Simulation summary

MnPO$_{4}$ in C2/c, #15 was studied in HSE06, where its optical permittivity ε$_{opt}$ equals 3.57, its optical index n equals 1.89, its Δn equals 0.203, its sub-bandgap reflectance equals 0.095 and its α$_{el}$ equals 7.29 Å³ per formula unit. In the lab, MnPO4 (purpurite, Pnma) shows a refractive index of 1.92 (single crystal, at 589 nm, greatest principal value) and a size of the birefringence of 0.07 (at 589 nm).
Within r²SCAN+U and HSE06, Mn3O4 in I41/a is found to have an optical permittivity ε$_{opt}$ of 4.89, an ionic dielectric constant of 6.42, an optical index n of 2.21, a Δn of 0.139, a sub-bandgap reflectance of 0.142 and an α$_{el}$ of 10.6 Å³ per formula unit. Experimentally, Mn3O4 (I41/amd) has a refractive index of 2.46. Experimentally, Mn3O4 (hausmannite, I41/amd) has a size of the birefringence of 0.31 (at 589 nm).
MgV$_{2}$O$_{6}$ in Amm2, #38 was studied in HSE06, where its optical permittivity ε$_{opt}$ equals 3.16, its optical index n equals 1.78, its Δn equals 0.408, its sub-bandgap reflectance equals 0.079 and its α$_{el}$ equals 13.3 Å³ per formula unit.
Within r²SCAN, SrBPO5 in P3121 is found to have an optical permittivity ε$_{opt}$ of 2.72, an ionic dielectric constant of 5.35, an optical index n of 1.65, a Δn of 0.019, a sub-bandgap reflectance of 0.060 and an α$_{el}$ of 8.07 Å³ per formula unit.
Within HSE06, Sr$_{3}$Ru$_{2}$O$_{9}$ in P$\bar{1}$, #2 is found to have an optical permittivity ε$_{opt}$ of 4.41, an optical index n of 2.10, a Δn of 0.138, a sub-bandgap reflectance of 0.126 and an α$_{el}$ of 24.7 Å³ per formula unit.
Sc$_{2}$V$_{2}$O$_{7}$ in P$\bar{1}$, #2 was studied in HSE06, where its optical permittivity ε$_{opt}$ equals 4.74, its optical index n equals 2.18, its Δn equals 0.362, its sub-bandgap reflectance equals 0.137 and its α$_{el}$ equals 18.6 Å³ per formula unit.
Within r²SCAN and r²SCAN+rVV10, GaCl$_{2}$ in Pnna, #52 is found to have an optical permittivity ε$_{opt}$ of 3.45, an ionic dielectric constant of 14.3, an optical index n of 1.86, a Δn of 0.081, a sub-bandgap reflectance of 0.090 and an α$_{el}$ of 8.45 Å³ per formula unit.
CaB$_{4}$O$_{6}$F$_{2}$ in P$\bar{1}$, #2 was studied in r²SCAN, where its optical permittivity ε$_{opt}$ equals 2.24, its ionic dielectric constant equals 2.88, its optical index n equals 1.50, its Δn equals 0.121, its sub-bandgap reflectance equals 0.040 and its α$_{el}$ equals 10.7 Å³ per formula unit.
Within r²SCAN, perite PbBiO$_{2}$Cl is found to have an optical permittivity ε$_{opt}$ of 5.20, an ionic dielectric constant of 21.5, an optical index n of 2.28, a Δn of 0.122, a sub-bandgap reflectance of 0.152 and an α$_{el}$ of 13.7 Å³ per formula unit.
NaPO$_{3}$NH$_{3}$ in P6$_{3}$, #173 was studied in HSE06, where its optical permittivity ε$_{opt}$ equals 2.36, its optical index n equals 1.54, its Δn equals 0.036, its sub-bandgap reflectance equals 0.045 and its α$_{el}$ equals 6.38 Å³ per formula unit.
Within HSE06, Ag$_{3}$TaS$_{4}$ in P$\bar{4}$3m, #215 is found to have an optical permittivity ε$_{opt}$ of 4.28, an optical index n of 2.07, a Δn of 0.000, a sub-bandgap reflectance of 0.121 and an α$_{el}$ of 27.1 Å³ per formula unit.
Within HSE06, 2H-AlP is found to have an optical permittivity ε$_{opt}$ of 7.26, an optical index n of 2.69, a Δn of 0.054, a sub-bandgap reflectance of 0.210 and an α$_{el}$ of 6.64 Å³ per formula unit. Experimentally, AlP (F-43m) has an electronic permittivity of 7.54. Experimentally, AlP (zincblende, F-43m) has a refractive index of 3 (300 K).
Within HSE06, BaAg2SnSeS3 in P1 is found to have an optical permittivity ε$_{opt}$ of 5.97, an optical index n of 2.44, a Δn of 0.218, a sub-bandgap reflectance of 0.176 and an α$_{el}$ of 30.3 Å³ per formula unit.
Within r²SCAN and r²SCAN+rVV10, MoTe$_{4}$Br in P$\bar{1}$, #2 is found to have an optical permittivity ε$_{opt}$ of 10.2, an ionic dielectric constant of 8.44, an optical index n of 3.20, a Δn of 0.591, a sub-bandgap reflectance of 0.275 and an α$_{el}$ of 33.0 Å³ per formula unit.
Sc$_{6}$SeO$_{12}$ in R$\bar{3}$, #148 was studied in HSE06, where its optical permittivity ε$_{opt}$ equals 4.14, its optical index n equals 2.03, its Δn equals 0.040, its sub-bandgap reflectance equals 0.116 and its α$_{el}$ equals 25.4 Å³ per formula unit.
Within HSE06, CoGaCrO$_{4}$ in P4$_{1}$22, #91 is found to have an optical permittivity ε$_{opt}$ of 4.23, an optical index n of 2.06, a Δn of 0.006, a sub-bandgap reflectance of 0.120 and an α$_{el}$ of 9.05 Å³ per formula unit.